Comparing methods with experiment: C13

tetragonal GeO2. Calculations give 182.2 GPa with hybrid DFT (HSE06), 178 GPa with DFT (r2SCAN) and 185 GPa with PBE0. Measurements give 187.4 GPa (rutile structure, 298 K).

B4 ZnO. Calculations give 123.5 GPa with DFT (LDA), 106 GPa with PBE0 and 93.03 GPa with DFT (PBE). Measurements give 105.1 GPa (zincite, single crystal, 298 K) and 101.3 GPa (hexagonal, single crystal, 293 K, ultrasonic).

dolomite (CaMg(CO3)2). Calculations give 61.73 GPa with DFT (PBEsol), 62.3 GPa with DFT (r2SCAN) and 53 GPa with DFT (PBE). In the lab it is 57.4 GPa (dolomite) and 59 GPa (Brillouin scattering).

Te (P3121). Calculations give 16.84 GPa with DFT (r2SCAN), 33.45 GPa with DFT (PBEsol) and 35.8 GPa with DFT (LDA). Measurements give 24.9 GPa (trigonal, single crystal, constant electric field).

ErVO4 (I41/amd). Calculations give 85.4 GPa with DFT (PBE), 93.5 GPa with DFT (r2SCAN) and 92.2 GPa with hybrid DFT (HSE06). In the lab it is 79 GPa (Brillouin scattering).

hexagonal close-packed Zn. Calculations give 58.1 GPa with DFT (r2SCAN), 48.5 GPa with DFT (PBE) and 42.8 GPa with hybrid DFT (HSE06). In the lab it is 50.8 GPa (hcp, single crystal, 298 K).

C40 CrSi2. Calculations give 111.7 GPa with DFT (PBEsol), 115.3 GPa with DFT (r2SCAN) and 105.1 GPa with DFT (PBE). Experiment gives 82.6 GPa (single crystal).

trigonal LiNbO3. Calculations give 66 GPa with hybrid DFT (HSE06), 80.3 GPa with DFT (LDA) and 68.75 GPa with DFT (r2SCAN). Experiment gives 75 GPa (trigonal, single crystal, 293 K, ultrasonic).